PBEsol+DMFT run on tetragonal Ti₈Co₇Ir (space group I4/mmm) finished: electronic specific heat coefficient = 96.64 mJ/(mol K²)
PBEsol+DMFT run on Nb2AlC (space group R-3m) finished: electronic specific heat coefficient = 5.488 mJ/(mol K²) [lab value: Nb2AlC (MAX phase, P63/mmc): Sommerfeld coefficient = 6 mJ/(mol K²) (low-temperature heat capacity)]
PBEsol+DMFT run on Pt5Ni (space group Cmmm), (010) surface, 5.8 Å film finished: electronic specific heat coefficient = 33.696 mJ/(mol K²)
PBEsol+DMFT run on FeB (space group Cmcm), +0.5% uniaxial strain along [010] finished: electronic specific heat coefficient = 23.22 mJ/(mol K²) [lab value: unstrained FeB (Pnma): Sommerfeld coefficient = 10.33 mJ/(mol K²)]
PBEsol+DMFT run on Rh3Sn (space group Pm-3m) finished: electronic specific heat coefficient = 10.056 mJ/(mol K²)
PBEsol+DMFT run on orthorhombic Mn₂Fe₅Pt (space group Imm2) (remark: not the ground state) finished: electronic specific heat coefficient = 41.264 mJ/(mol K²)
PBEsol+DMFT run on tetragonal Y₂TiAlC (space group P4/mmm) finished: electronic specific heat coefficient = 11.960 mJ/(mol K²)
PBEsol+DMFT run on tetragonal Co₁₁NiZn₄C₂ (space group I4mm) finished: electronic specific heat coefficient = 188.8 mJ/(mol K²)
PBEsol+DMFT run on trigonal Co₂Ga₂Se₅ (space group P-3m1) finished: electronic specific heat coefficient = 44.685 mJ/(mol K²)
PBEsol+DMFT run on orthorhombic ReFe (space group Pmma) finished: electronic specific heat coefficient = 6.026 mJ/(mol K²)
PBEsol+DMFT run on tetragonal Mg₃HfNi₄ (110) surface (space group P4/mmm), 4.3 Å thick finished: electronic specific heat coefficient = 14.544 mJ/(mol K²)
PBEsol+DMFT run on tetragonal ErCoC (space group P4₂/mmc), uniaxial [100] strain of -1.6% finished: electronic specific heat coefficient = 15.870 mJ/(mol K²)
PBEsol+DMFT run on rhombohedral Co₄Ag₃ (space group R-3m), constrained to the Co₄Cu₃ lattice finished: electronic specific heat coefficient = 49.560 mJ/(mol K²)
PBEsol+DMFT run on monoclinic NiCo2Se4 (space group C2/m) finished: electronic specific heat coefficient = 14.714 mJ/(mol K²)
PBEsol+DMFT run on tetragonal Sc₂FeGa₄Sn₂ (space group I4/mmm) finished: electronic specific heat coefficient = 6.408 mJ/(mol K²)
PBEsol+DMFT run on SrCo2GeP (space group Fmm2), I4mm order finished: electronic specific heat coefficient = 8.840 mJ/(mol K²)
PBEsol+DMFT run on rhombohedral TiCo₂Al₂ (space group R3m), uniaxial [0001] strain of -3%, laterally clamped finished: electronic specific heat coefficient = 23.270 mJ/(mol K²)
PBEsol+DMFT run on monoclinic Hf₂NbVN₄ (space group Cm) finished: electronic specific heat coefficient = 7.584 mJ/(mol K²)
PBEsol+DMFT run on rhombohedral La₂CoSn (space group R3m) finished: electronic specific heat coefficient = 15.112 mJ/(mol K²)
PBEsol+DMFT run on TiW3Co8 (space group P-4m2) finished: electronic specific heat coefficient = 80.32 mJ/(mol K²)
PBEsol+DMFT run on NiCu4Al2 (space group R-3m), +2.4% uniaxial strain along [11-20], other dimensions held finished: electronic specific heat coefficient = 5.642 mJ/(mol K²)
PBEsol+DMFT run on CoPt2Cu2Al (space group Fmm2), at 12 GPa finished: electronic specific heat coefficient = 24.972 mJ/(mol K²)
PBEsol+DMFT run on rhombohedral CoAgCu₃ (space group R3m), (0001) biaxial strain, ε = -1% finished: electronic specific heat coefficient = 40.500 mJ/(mol K²)
PBEsol+DMFT run on tetragonal Sc₂Ti₂MoAl₃ (space group I-4m2) finished: electronic specific heat coefficient = 16.784 mJ/(mol K²)
PBEsol+DMFT run on tetragonal Y₂RuF₂ (100) surface (space group I4/mmm), 12.2 Å thick finished: electronic specific heat coefficient = 2.225 mJ/(mol K²)
PBEsol+DMFT run on orthorhombic VWP₂ (space group Imm2) finished: electronic specific heat coefficient = 5.492 mJ/(mol K²)
PBEsol+DMFT run on monoclinic RuCo₂Ni (space group Cm) finished: electronic specific heat coefficient = 34.812 mJ/(mol K²)
PBEsol+DMFT run on monoclinic Ag₃Rh₃Co₆Al₄ (space group Cm) finished: electronic specific heat coefficient = 210.4 mJ/(mol K²)
PBEsol+DMFT run on tetragonal ZrTiNb₄Cd₂ (space group P-4m2), 1/1 superlattice finished: electronic specific heat coefficient = 31.104 mJ/(mol K²)
PBEsol+DMFT run on cubic MoCr₄Al (space group F-43m), uniaxial [110] strain of +1.5%, laterally clamped finished: electronic specific heat coefficient = 11.046 mJ/(mol K²)
PBEsol+DMFT run on LaCoPtSi2 (space group P4/nmm), on the lattice of LaIrPtSi2 finished: electronic specific heat coefficient = 13.755 mJ/(mol K²)
PBEsol+DMFT run on C54 TiSi2 (space group Fddd), -0.8% biaxial strain in the (100) plane finished: electronic specific heat coefficient = 2.862 mJ/(mol K²) [lab value: TiSi2 (Fddd): Sommerfeld coefficient = 3.36 mJ/(mol K²) (from 1.6 to 22 K, from the heat capacity, on a single crystal)]